According to r²SCAN + spin-orbit coupling, electrons in PbSe2 (#140) (remark: The undoped crystal's own electrons and holes change the coefficient by 10 μV/K or more up to 10¹⁹ per cm³ at 300 K, up to 10²⁰ at 600 K and up to 10²⁰ at 900 K, and the second set's often at heavier doping and lower temperature too. Those values hang on the overlap, and on giving electrons and holes the same relaxation time. r2SCAN can close a real gap. HSE06 gives these bands no gap) has a Seebeck coefficient at 900 K and a carrier concentration of 1e+18 cm⁻³ of -22 μV/K, a Seebeck coefficient at 900 K and a carrier concentration of 1e+19 cm⁻³ of -28 μV/K, a Seebeck coefficient at 900 K and a carrier concentration of 1e+20 cm⁻³ of -69 μV/K and a Seebeck coefficient at 900 K and a carrier concentration of 1e+21 cm⁻³ of -52 μV/K. At the PBEsol level, kesterite-type Cu2ZnSnSe4 (at 1.5 GPa) (remark: without LO-TO splitting) shows a highest-frequency Γ mode without LO–TO splitting of 229 cm⁻¹. Experiment gives Cu2ZnSnSe4 (I-4) at ambient pressure a highest zone-centre phonon of 236 cm⁻¹ (powder, Raman). According to HSE06, La on Al's site next to Zr on Al's site in α-Al2O3 (R-3c) has an association energy (energy cost of separating the pair) for La_Al^{+2} + Zr_Al^{+1} ⇌ (La_Al–Zr_Al)^{+3} of -0.23 eV, an association energy (energy cost of separating the pair) for La_Al^{+1} + Zr_Al^{+1} ⇌ (La_Al–Zr_Al)^{+2} of 0.06 eV, an association energy (energy cost of separating the pair) for La_Al^{0} + Zr_Al^{+1} ⇌ (La_Al–Zr_Al)^{+1} of 0.37 eV, an association energy (energy cost of separating the pair) for La_Al^{0} + Zr_Al^{0} ⇌ (La_Al–Zr_Al)^{0} of 0.39 eV and an association energy (energy cost of separating the pair) for La_Al^{0} + Zr_Al^{-1} ⇌ (La_Al–Zr_Al)^{-1} of 0.76 eV. According to r2SCAN, Ti2WO6 (#162) has a saturation magnetic polarisation Js of 0.25 T and a P(EF) of 97 %. According to r²SCAN+rVV10 with HSE06 band edges, Al(111)/TeO2(101) (remark: the interface didn't stay intact) has an n-SBH of 2.24 eV. At the r2SCAN level, Sr3Mg2Cu2As4 (#164) shows an electron Fröhlich coupling constant of 0.770, a polaron binding energy for electrons of 19 meV, a polaron mass for electrons of 0.73 m_0, a hole Fröhlich coupling constant of 0.568, a stabilisation energy of the hole polaron of 14 meV and a polaron mass for holes of 0.35 m_0. At the vdW-DF2 level, Ni2GaSi (#194) shows a cell volume per atom of 13.8 A^3/atom. According to HSE06, Co incorporated on the Ni sublattice in VNi (#129) (1 in 16) has a mean density of states in a window of roughly ±0.4 eV centred on EF of 0.509 states/eV per atom. According to r2SCAN, TaON (I41md) (at 300 K) has a median speed of the phonons responsible for heat conduction along the hardest heat-flow direction of 2.1 km s⁻¹ and a median heat-carrier lifetime in the least thermally conductive direction of 73 ps. At the r²SCAN + spin-orbit coupling level, ordered Mg0.25Cd0.75Te (#121) shows a valence-band split-off energy of 0.83 eV, a spin-orbit-induced spin splitting in the valence band of 0.00 meV and a spin-orbit-induced spin splitting in the conduction band of 0.00 meV. At the r2SCAN level, CdInGaSe2Te2 (#5) (at 4 GPa) shows a lowest optical phonon frequency at Γ (imaginary shown as negative) of 48.71 cm⁻¹, a mean electronic dielectric constant ε∞ of 7.903 and a long-wavelength refractive index n∞ averaged over polarisation directions of 2.811. At the r2SCAN level, Y6CN2S3 (C2/m) shows a real dielectric function ε1(633 nm) of 3.1 and an imaginary permittivity ε″ at 633 nm of 1.9. At the HSE06 level, Ca5VO6 (#12) shows a high-frequency dielectric constant of 3.65, a refraction index of 1.91, a Δn of 0.005, a R (below Eg) of 0.098 and a high-frequency polarizability α∞ of 17.5 Å³ per formula unit. At the r²SCAN with HSE06 band edges level, a S vacancy in IrS2 (#62) (site 4c at 0.49 0.25 0.72, in the growth that favours it most) (remark: further charges may be stable) shows a defect formation energy at mid-gap of 1.76 eV. According to r²SCAN+rVV10, CsHgGa2I8 (#147) has a Ga–I nearest-neighbor distance of 2.55 Å, a Hg–I nearest-neighbor distance of 3.22 Å and a Cs–I nearest-neighbor distance of 4.24 Å. At the r²SCAN+rVV10 and r²SCAN level, Bi3InSe6 (#160) (remark: signs depend on the cell's orientation) shows a piezoelectric strain tensor component d15 of -52.8 pC/N, a piezoelectric strain tensor component d22 of 38.3 pC/N, a piezoelectric strain tensor component d31 of -1.2 pC/N and a piezoelectric strain tensor component d33 of -2.8 pC/N. According to PET-OMat-S (machine-learned potential), Mg6SeTe5 (#146) (+3% biaxial strain in the (10-10) plane) (remark: without LO-TO splitting) has a highest-frequency Γ mode without LO–TO splitting of 256 cm⁻¹. According to r²SCAN+rVV10, Ir2Si(001) with a WC(10-11) overlayer has an ideal work of separation of 4.72 J/m², a closest atomic contact across the interface of 2.14 Å and a CPD of -0.92 eV. According to r²SCAN+rVV10 with HSE06 band edges, an Al vacancy in Sr3AlAs3 (#64) (in the growth that favours it most) (remark: further charges may be stable) has a formation energy in the +3 charge state with the Fermi level at the valence band maximum of 1.23 eV, a formation energy in the +2 charge state with the Fermi level at the valence band maximum of 1.48 eV, a formation energy in the +1 charge state with the Fermi level at the valence band maximum of 1.72 eV, a formation energy in the 0 charge state with the Fermi level at the valence band maximum of 2.20 eV, a formation energy in the -1 charge state with the Fermi level at the valence band maximum of 2.42 eV and a formation energy in the -2 charge state with the Fermi level at the valence band maximum of 2.96 eV. At the r2SCAN level, BaLaIrO6 (#149) shows an on-site magnetic moment m_Ir of 0.77 μ_B and an on-site magnetic moment m_O of 0.12 μ_B. According to PBEsol, ordered Zr0.5Ti0.5V5 (#12) has a cell volume per atom of 14.0 A^3/atom. According to r²SCAN+D3(BJ), In2B2O4SeS (#8) (remark: doubtful) has an average electron effective mass of 0.37 m_0. According to r²SCAN with HSE06 band edges, an Y-on-Zn antisite in YZnPO (#166) has a N_unpaired (q = +1) of 0.00, a N_unpaired (q = 0) of 1, a N_unpaired (q = -1) of 0.00 and a N_unpaired (q = -2) of 1. According to r2SCAN, SrCu(TeO3)2 (#15) has a ΔE_hull of 51 meV/atom, an atomisation energy per atom of 4.24 eV per atom, a density of 5.04 g cm⁻³ and an energy of formation including the spin-orbit interaction of -1.500 eV per atom.